According to DFT (r2SCAN), BiScO2 in R-3m has a compression modulus of 131 GPa.

According to DFT (r2SCAN), CaZrNi2 in P4/mmm has a compression modulus of 80 GPa.

At the PET-OMat-S (machine-learned potential) level, YHfGa6 in P4/mmm shows a compression modulus of 70 GPa.

According to DFT (r2SCAN), Ni3Zn2Ge4 in P-3m1 has a compression modulus of 120 GPa.

At the RPA level, AlSb (r2SCAN+rVV10 optimized structure) shows a compression modulus of 58 GPa. In the lab, it shows a bulk modulus of 58.2 GPa.

According to r2SCAN+rVV10, SrS2O6 in R3 has a compression modulus of 11 GPa.

At the DFT (r2SCAN) level, La3BN3 in P4/mmm shows a compression modulus of 118 GPa.

According to r2SCAN+rVV10, alpha-CdP2 has a compression modulus of 65 GPa.